DFT results

Crystal; Symmetry; Case; Method; Remark; Result; lab value
Ta2CSe2; P-3m1; -; r²SCAN+rVV10; -; "nearest neighbours (Ta–C) 2.23 Å; nearest neighbours (Ta–Se) 2.61 Å"; -
ZrMoN2; P6_3/mmc; -; r²SCAN; -; volume 11.0 Å³ per atom; -
MoRh5; Cmmm; -; r²SCAN; -; volume 14.0 Å³ per atom; -
Ti4RhPd; Cmmm; -; r²SCAN; -; resistivity times mean free path along worst axis 14.6 ×10⁻¹⁶ Ω m²; -
LaRh6Ge3As; P-6m2; -; r²SCAN; -; "shear modulus 82.6 GPa; Young's modulus 216 GPa; Poisson ratio 0.31; density 10 g/cm³; hydrostatic bulk modulus 189 GPa; universal anisotropy index 0.09"; -
LaPdGe3; P2/m; -; r²SCAN; -; "interband ε2 (3 eV) 15; interband ε2 (5 eV) 8.8"; -
Li2CaGeBr6; C2/c; -; r²SCAN + spin-orbit coupling; -; "valence spin splitting 0.00 meV; valence spin splitting coefficient α 0.00 eV Å; conduction spin splitting 0.00 meV; conduction spin splitting coefficient α 0.00 eV Å"; -
Ca3Y2Si3O12; Ia-3d; -; r²SCAN; -; "field gradient Vzz (Si) -1.94 ×10²¹ V/m²; field gradient's asymmetry (Si) 0.00; field gradient Vzz (O) 5.84 ×10²¹ V/m²; field gradient's asymmetry (O) 0.26; quadrupole coupling size (O) 3.61 MHz; highest NQR line (O) 1.07 MHz"; -
ordered Hf1.5Zr0.5O; C2/m; -; r²SCAN; -; "mean distance from Zr to its 3 nearest neighbours 2.292 Å; mean distance from Hf to its 3 nearest neighbours 2.270 Å"; -
hafnon (hafnium orthosilicate); -; vacancy on the O sublattice, in the growth that favours it most; r²SCAN with HSE06 band edges; further charges may be stable; formation energy with Fermi level in mid gap 1.53 eV; -
åkermanite-type Sr2CoSi2O7; -; -; r²SCAN+U, with HSE06's ε∞; -; static dielectric constant 8.3; static permittivity 8.9 (polycrystal, microwave measurement)
Ca2MgRuO6; C2/m; neutral Mg-on-Ru antisite, 40-atom cell; r²SCAN; -; "net spin moment of the cell 2 μB; largest spin moment on one atom 0.556 μB"; -